Computed values

[r2SCAN] ScMgAg (space group P-62m, No. 189): nearest neighbours (Mg–Ag) = 2.71 Å, nearest neighbours (Sc–Ag) = 2.96 Å
[PET-OMAD-S (machine-learned potential)] Y3In2Ag (space group P-3m1, No. 164): volume = 24.8 Å³ per atom
[r²SCAN+rVV10] film of orthorhombic Ni3B(011) on cubic ZnTe(110) (remark: this method failed a lab check: work of separation): work of separation = 1.84 J/m²
[r2SCAN] UCoAl4 (space group P-62m, No. 189), neutral uranium-site vacancy (V_U), U-rich limit: formation energy = 2.75 eV
[r2SCAN] Hf4CuN2 (space group Cmcm): volume = 14.6 Å³ per atom
[optB88-vdW] Li6InSn (space group P-6m2, No. 187), at the lattice parameters of Mg6InSn: density of states within about 0.2 eV of the Fermi level = 0.459 states/eV per atom
[AM05] Ag3NO3S (space group R3c): volume = 14.5 Å³ per atom [experiment: Ag3NO3S (P213): volume 15.58 Å³/atom (diffraction)]
[r²SCAN shifted to the HSE06 gap] AgScSe2 (space group P-3m1, No. 164): refractive index at long wavelengths = 3.00, electronic permittivity = 8.98, refractive index at 589 nm = 3.65, birefringence at long wavelengths = 0.004, birefringence at 589 nm = 0.135, onset of direct absorption at 1 per μm = 2.20 eV
[r²SCAN with HSE06 band edges] alpha-Al2O3 (space group R-3c, No. 167), phosphorus-for-aluminum substitution (P_Al), at the allowed chemical potentials that minimize its formation energy (remark: further charges may be stable): formation energy with Fermi level at valence band top (charge +2) = -4.39 eV, formation energy with Fermi level at valence band top (charge 0) = 5.10 eV, formation energy with Fermi level at valence band top (charge -1) = 11.16 eV, formation energy with Fermi level at valence band top (charge -2) = 17.57 eV, formation energy with Fermi level at valence band top (charge -3) = 24.99 eV, formation energy with Fermi level at valence band top (charge -4) = 32.33 eV
[r2SCAN] Mg2AuZn6 (space group C2/m, No. 12): plasma frequency = 6.15 eV, rms Fermi velocity = 10.1 ×10⁵ m/s, resistivity times mean free path = 14.1 ×10⁻¹⁶ Ω m², lowest plasma frequency = 5.68 eV, highest plasma frequency = 6.73 eV, resistivity times mean free path along best axis = 12.0 ×10⁻¹⁶ Ω m²
[r2SCAN] RbPb2YF8 (space group Pmmm, No. 47): electron mass (along b) = 0.56 m_e, electron mass (along c) = 0.58 m_e, electron mass (along a) = 0.58 m_e
[r2SCAN] Mn2CoIr9 (space group P4/mmm, No. 123): states at the Fermi level = 0.84 per eV per atom